According to r2SCAN, orthorhombic ordered In2.5Ga0.5Sn (Pbam) has a cohesive energy of 2.59 eV atom⁻¹, a DOS at EF of 0.47 per eV per atom, a bare electronic specific heat coefficient γ of 4.40 mJ/(mol K²), a density ρ of 7.15 g/cm³ and a formation enthalpy with spin-orbit coupling of 0.083 eV atom⁻¹.
At the r2SCAN level, orthorhombic MgIn6Ga2 (Immm) shows a cohesive energy of 2.40 eV atom⁻¹, a DOS at EF of 0.37 per eV per atom, a bare electronic specific heat coefficient γ of 7.83 mJ/(mol K²) and a density ρ of 6.48 g/cm³.
At the r2SCAN level, cubic Hf2MnIr (Fm-3m) shows a cohesive energy of 6.38 eV atom⁻¹, a DOS at EF of 0.14 per eV per atom, a bare electronic specific heat coefficient γ of 1.32 mJ/(mol K²), a density ρ of 15.22 g/cm³ and a formation enthalpy with spin-orbit coupling of -0.629 eV atom⁻¹.
According to r2SCAN, tetragonal MgIn12Bi3 (P4/mmm) has a cohesive energy of 2.31 eV atom⁻¹, a DOS at EF of 0.44 per eV per atom, a bare electronic specific heat coefficient γ of 16.6 mJ/(mol K²), a density ρ of 7.67 g/cm³ and a formation enthalpy with spin-orbit coupling of 0.026 eV atom⁻¹.
At the r2SCAN level, orthorhombic LaYCo (Immm) shows a cohesive energy of 4.26 eV atom⁻¹, a DOS at EF of 0.71 per eV per atom and a bare electronic specific heat coefficient γ of 5.01 mJ/(mol K²).
According to r2SCAN, orthorhombic Cr2RhIr (Pmmm) has a cohesive energy of 5.08 eV atom⁻¹, a DOS at EF of 1.15 per eV per atom, a bare electronic specific heat coefficient γ of 10.84 mJ/(mol K²), a density ρ of 12.17 g/cm³ and a formation enthalpy with spin-orbit coupling of -0.197 eV atom⁻¹.
According to r2SCAN, tetragonal In5SnBi (P4/mmm) has a cohesive energy of 2.44 eV atom⁻¹, a DOS at EF of 0.47 per eV per atom, a bare electronic specific heat coefficient γ of 7.70 mJ/(mol K²), a density ρ of 7.44 g/cm³ and a formation enthalpy with spin-orbit coupling of 0.063 eV atom⁻¹.
At the r2SCAN level, orthorhombic Cr5Rh6Pt (Immm) shows a cohesive energy of 4.83 eV atom⁻¹, a DOS at EF of 0.80 per eV per atom, a bare electronic specific heat coefficient γ of 22.7 mJ/(mol K²), a density ρ of 10.83 g/cm³ and a formation enthalpy with spin-orbit coupling of -0.182 eV atom⁻¹.
At the r2SCAN level, monoclinic In4Ge (C2/m) shows a cohesive energy of 2.58 eV atom⁻¹, a DOS at EF of 0.38 per eV per atom, a bare electronic specific heat coefficient γ of 4.45 mJ/(mol K²) and a density ρ of 7.01 g/cm³.
According to r2SCAN, orthorhombic V3Ga2Al (Cmmm) has a cohesive energy of 4.19 eV atom⁻¹, a DOS at EF of 0.51 per eV per atom, a bare electronic specific heat coefficient γ of 7.26 mJ/(mol K²) and a density ρ of 6.11 g/cm³.
According to r2SCAN, orthorhombic In3Sn (Immm) has a cohesive energy of 2.54 eV atom⁻¹, a DOS at EF of 0.46 per eV per atom, a bare electronic specific heat coefficient γ of 4.36 mJ/(mol K²), a density ρ of 7.18 g/cm³ and a formation enthalpy with spin-orbit coupling of 0.070 eV atom⁻¹.
At the r2SCAN level, orthorhombic Pu2Pt (Pnma) shows a cohesive energy of 4.79 eV atom⁻¹, a DOS at EF of 1.46 per eV per atom, a bare electronic specific heat coefficient γ of 10.32 mJ/(mol K²), a density ρ of 14.84 g/cm³ and a formation enthalpy with spin-orbit coupling of -0.681 eV atom⁻¹.
According to r²SCAN+rVV10, trigonal BiTe (P-3m1) has a cohesive energy of 2.75 eV atom⁻¹, a DOS at EF of 0.02 per eV per atom, a bare electronic specific heat coefficient γ of 0.10 mJ/(mol K²), a density ρ of 8.00 g/cm³ and a formation enthalpy with spin-orbit coupling of -0.169 eV atom⁻¹. In experiments on BiTe (P-3m1), the density is 8.16 g/cm³ (tsumoite, hexagonal) and the formation enthalpy is -34 kJ/mol, or -0.1762 eV/atom (298 K, EMF of concentration cells).